formula; space group; case; functional; remark; formation energy [eV/atom]; experimental value
Ca16Zr15GeO48; P-1; -; r2SCAN0; -; -3.57; -
Mn₅Si₃O₁₂ garnet; -; -; PBE0; -; -2.37; -
K₂AgYbCl₆; R3̄m, No. 166; -; r2SCAN+rVV10; -; -2.02; -
La₄FeIn; Immm, No. 71; -; DFT-r2SCAN; -; -0.18; -
PbHSeBr; P6₃mc, No. 186; -; SevenNet-l3i5 (machine-learned potential); -; -0.47; -
La₄MgIr; F4̄3m, No. 216; -; DFT-r2SCAN; -; -0.43; -
SnO₀.₁₅₂Se₁.₈₄₈; P3̄m1, No. 164; randomly mixed alloy; r2SCAN+rVV10; -; -0.51; -
C₁₈H₁₇BrN₂O₂; P2₁, No. 4; -; r2SCAN+rVV10; -; -0.13; -
CaNi₄Si₂; I4/mcm, No. 140; -; DFT-r2SCAN; -; -0.51; -
lizardite (Mg₃H₄Si₂O₉); P31m, No. 157; -; r2SCAN+D3(BJ); -; -2.46; Mg3H4Si2O9 (serpentine): formation enthalpy -1044 kcal/mol (298 K)
Cs3K2CuP2; R-3m; -; r2SCAN+rVV10; -; -0.41; -
Cs₃Ag₂CaCl₉; P3̄m1, No. 164; -; r2SCAN+rVV10; -; -1.80; -
GaAlSiO₄; P6₃, No. 173; -; DFT-r2SCAN; -; -2.57; -
YAuZnIn; F4̄3m, No. 216; -; DFT-r2SCAN; -; -0.58; -
Cs₂Fe(SO₄)₂·2H₂O; P1̄, No. 2; -; r2SCAN+U; -; -1.66; -
K2TeI2Br2; Fmmm; -; TM; -; -1.21; -
Heusler Co2FeGe; Fm-3m; -; DFT-r2SCAN; -; -0.20; formation enthalpy -46 kJ/mol (at 298 K, by direct synthesis calorimetry)
SnZn₃SSe₃; P3m1, No. 156; -; vdW-DF2; doubtful: it includes the strain energy of another functional's geometry; -0.65; -
InGaPAs; Pmn21; -; DFT-r2SCAN; -; -0.41; -
Mg5Se3; P4/nmm; -; r2SCAN+rVV10; -; -1.07; -
InAl2; C2/m; -; DFT-r2SCAN; -; 0.15; -
CoNi4Zn5; P4/mmm; -; DFT-r2SCAN; -; -0.20; -
CdMg3Te4; Pmm2; -; PET-OMat-S (machine-learned potential); -; -0.78; -
Ca₂PdPt₃Si₄; P4̄m2, No. 115; -; DFT-r2SCAN; -; -0.98; -